Simulation summary

[r2SCAN+rVV10] Sc(OH)I2·5H2O in #2: enthalpy of formation = -1.29 eV/atom
[DFT-r2SCAN] Ag2 In1 Sr8 in #12: principal EFG component V_zz at the Ag site = -1.98 ×10²¹ V/m², Ag quadrupolar asymmetry parameter η_Q = 0.24, principal EFG component V_zz at the In site = 1.38 ×10²¹ V/m², In quadrupolar asymmetry parameter η_Q = 0.06, magnitude of the In quadrupole coupling constant = 25.7 MHz, highest In NQR frequency = 4.28 MHz
[r2SCAN+SOC] Cr2 Si6 V1 in #21: orbital magnetic moment of vanadium with spins along the b axis = 0.004 μ_B, vanadium orbital moment m_orb for S ∥ a = 0.006 μ_B, chromium orbital moment m_orb for S ∥ a = 0.004 μ_B
[phonons at Γ and the response to a field (r2SCAN+rVV10)] Cd1 Te2 in #58, temperature: 600, bands: hse06, carriers: holes, doping: 19: static dielectric constant used in AMSET = 22.2, polar phonon effective energy ħω_eff = 13 meV
[DFT-r2SCAN] In1 La4 Pd12 in #229: La 5d partial density of states at the Fermi level per eV per La atom = 0.23, La 4f partial density of states at the Fermi level per eV per La atom = 0.050, Pd 4d partial density of states at the Fermi level per eV per Pd atom = 0.13, In 5s partial density of states at the Fermi level per eV per In atom = 0.037, In 5p partial density of states at the Fermi level per eV per In atom = 1.20
[r2SCAN+U] Mo13O33 in P1: net magnetic moment μ = 0.00 Bohr magnetons per atom
[r2SCAN+U] In1 Mn1 O6 Pa1 in #149: maximum integrated spin magnetization within an atomic sphere = 2.66 μ_B
[DFT-HSE06] Cr2 Ni1 O4 in #46: highest Cr on-site moment magnitude within atom-centered spheres = 2.47 μ_B, highest Ni on-site moment magnitude within atom-centered spheres = 1.68 μ_B; vs observed: Cr2 Ni1 O4 (Fddd): ordered moment 1.49 μB (for Cr, 2 K, neutron powder diffraction), ordered moment 1.83 μB (for Ni, 2 K, neutron powder diffraction)
[DFT-r2SCAN] Mn4 Pd5 Pt1 in #12: net magnetic moment μ = 0.00 Bohr magnetons per atom
[r2SCAN with HSE06 band edges] UO2Cl2 in Pnma, interstitial U, in equilibrium with the phases into which the crystal would decompose (remark: further charges may be stable): E_f(q = +4, E_F = E_VBM) = -3.12 eV
[r2SCAN+rVV10] Nb8 Pt1 S20 in #12: mean atomic volume = 19.8 Å³ per atom
[DFT-r2SCAN] Al1 Ni2 Pt1 in #123: enthalpy of formation = -0.59 eV/atom
[DFT-r2SCAN] zinc-blende CoN, (331) face, terminated by half a layer of Co over half a layer of N and Co and, on the other side, terminated by half a layer of N over half a layer of Co and N: surface energy averaged over both terminations = 1.51 J m⁻², mean direction-averaged surface stress (tensile positive) = 1.8 N/m
[DFT-HSE06] Al1 Co1 Ir1 Ti1 in #47: density of states N(E) averaged over approximately E_F ± 0.2 eV = 0.207 states/eV per atom, DOS spin polarization near E_F = 85.80 %, largest local spin magnetic moment μ_spin = 1.612 μ_B
[DD-RSH-CAM] monoclinic HfO2 in P21/c, interstitial Pd: (+/0) thermodynamic transition level above the valence band edge = 4.06 eV, (+/0) thermodynamic transition level below the conduction band edge = 2.81 eV, (0/2-) thermodynamic transition level above the valence band edge = 5.74 eV, (0/2-) thermodynamic transition level below the conduction band edge = 1.13 eV
[DFT-r2SCAN] ordered Hf0.5Ti0.5Pt in #38: ε_2 at 0.5 eV excluding the intraband (Drude) term = 61, ε_2 at 0.75 eV excluding the intraband (Drude) term = 55, ε_2 at 1 eV excluding the intraband (Drude) term = 43, ε_2 at 1.25 eV excluding the intraband (Drude) term = 33, ε_2 at 1.5 eV excluding the intraband (Drude) term = 27, ε_2 at 2 eV excluding the intraband (Drude) term = 21
[r2SCAN+rVV10] As1 Li1 Se2 in #166: shear modulus = 34 GPa, Young's modulus = 83 GPa
[r2SCAN with HSE06 band edges] ordered CdSiAs0.5P1.5 in #5, Si monovacancy (V_Si) (remark: further charges may be stable): no-phonon line energy for electron trapping by the defect in charge state +1 = 1.26 eV, d_FC (electron capture, initial charge state +1) = 0.51 eV, ⟨ħω⟩ (e⁻ capture, initial q = +1) = 26 meV, lower bound on the Huang–Rhys factor S for electron capture in charge state +1 = 19.5, classical barrier height E_b for radiationless electron capture at defect charge +1 = 0.28 eV, free-to-bound emission peak (radiative electron capture, initial q = +1) = 0.75 eV
[r2SCAN+rVV10] P3221 SiO2(10-10) on P42/mnm MoO2(100) (remark: this method missed its lab check): film's static dielectric constant along the surface normal = 4.60
[OFR2] Ag1 Ga2 Zr1 in #123: density of states N(E) averaged over approximately E_F ± 0.2 eV = 0.347 states/eV per atom, Fermi velocity averaged over the Fermi surface = 6.418 10⁵ m/s
[DFT-r2SCAN] PdAu6In2 in C2/m: ε′(633 nm) = -12, imaginary part of the dielectric function at 633 nm = 11
[DFT-r2SCAN] Cr3 Cu2 Nb1 S8 in #17: elastic constant C11 = 152 GPa, elastic constant C12 = 73.4 GPa, elastic constant C13 = 64.7 GPa, elastic constant C22 = 141 GPa, elastic constant C23 = 64.0 GPa, elastic constant C33 = 139 GPa
[r2SCAN shifted to the HSE06 gap] C3 Ca3 Cl2 in #63: refractive index along the a axis at 589 nm = 2.07, refractive index n along [010] at λ = 589 nm = 2.04, index of refraction for c-polarized light (589 nm) = 3.04
[DFT-PBEsol] zinc-blende BeS: computed E_g = 2.91 eV; vs observed: band gap 5.5 eV